zircon (ZrSiO4), at 10 GPa | DFT-PBEsol | bulk modulus 269 GPa; vs measured: ZrSiO4 (zircon, tetragonal, I41/amd): bulk modulus 227 GPa (single crystal, high-pressure single-crystal XRD)
ordered AlSb0.5P0.5 in No. 115 | DFT-PBE | bulk modulus 63 GPa
CaRhAs in No. 109 | DFT-r2SCAN | density 5.78 g/cm³ | cohesive energy 4.44 eV/atom | states at Fermi level 0.52 per eV per atom
AlB2-type LuB2 in P6/mmm | revPBE+D3(BJ) | calculated band gap 0.00 eV